hetaerolite (ZnMn$_2$O$_4$) by r2SCAN+U => volume 10.8 Å³ per atom; vs observed: volume = 10.80 Å³/atom (diffraction)
Ca$_3$WO$_6$ in No. 14 by RPBE => volume 13.6 Å³ per atom; vs observed: volume = 12.91 Å³/atom (diffraction)
chalcopyrite CdGeP$_2$, vanadium atom occupying a Ge lattice site, 1 in 8 by GGA-PBEsol => net spin moment of the cell 1 μB, largest spin moment on one atom 0.849 μB
MgCd$_4$S$_5$ in No. 160 by r2SCAN and r2SCAN+rVV10 (remark: signs depend on the cell's orientation) => Pockels coefficient (r33) 2.48 pm/V, Pockels coefficient (r22) -2.23 pm/V, Pockels coefficient (r13) -1.53 pm/V, Pockels coefficient (r51) -1.52 pm/V
ZnSeF in No. 5 by LDA => calculated band gap 1.64 eV
Sr2CaMgSe4 in P2/m by r2SCAN+rVV10 => rms displacement along one axis at 298 K (Sr) 0.095 Å, rms displacement along one axis at 298 K (Ca) 0.095 Å, rms displacement along one axis at 298 K (Mg) 0.128 Å, rms displacement along one axis at 298 K (Se) 0.094 Å
Zr3Zn2Al3 in Cmcm by r²SCAN => mean Bader charge (Zr) 1.23 e, mean Bader charge (Zn) -1.84 e, mean Bader charge (Al) 0.00 e
Fe3(BO3)F3 in P63/m by r2SCAN+U => mean phonon frequency (Fe) 207 cm-1, mean phonon frequency (B) 884 cm-1, mean phonon frequency (O) 486 cm-1, mean phonon frequency (F) 291 cm-1
Pt$_{14}$CuGe in No. 65 by r²SCAN => electrons per atom (filled shells, Ge 4p) 2.7, band centre from the Fermi level (filled shells, Ge 4p) -5.09 eV
SrPmAgTe$_3$ in No. 11 by r2SCAN+rVV10 => volume 32.4 Å³ per atom
C$_{12}$H$_9$BrClN$_3$O$_3$ in No. 9 by r2SCAN+rVV10 => electrons per atom (filled shells, N 2p) 2.9, band centre from the valence band top (filled shells, N 2p) -5.41 eV, electrons per atom (filled shells, Br 4p) 4.9, band centre from the valence band top (filled shells, Br 4p) -2.86 eV, electrons per atom (filled shells, Cl 3p) 5.0, band centre from the valence band top (filled shells, Cl 3p) -2.64 eV
C$_{16}$H$_{20}$MnN$_8$O$_6$ in No. 2 by r2SCAN+rVV10 => bulk over shear modulus 2.72, longitudinal sound speed 4.44 km/s, transverse sound speed 2.20 km/s, mean sound speed 2.47 km/s, Debye temperature 353 K, minimum lattice thermal conductivity 1.1 W/(m K)
LaY$_3$Ag$_4$ in No. 123 by r²SCAN => reflectance (450 nm) 37 %, reflectance (550 nm) 42 %, reflectance (633 nm) 52 %, reflectance (650 nm) 54 %
YIrGaAl$_4$ in No. 123 by r²SCAN => field gradient Vzz (Y) -0.26 ×10²¹ V/m², field gradient's asymmetry (Y) 0.00, field gradient Vzz (Ga) 3.95 ×10²¹ V/m², field gradient's asymmetry (Ga) 0.00, quadrupole coupling size (Ga) 16.3 MHz, highest NQR line (Ga) 8.17 MHz
MAB phase Mn$_2$AlB$_2$ in No. 65 by r²SCAN => states at the Fermi level 0.36 per eV per atom
C11H8N2S in P21 by HSE06 => calculated band gap 3.70 eV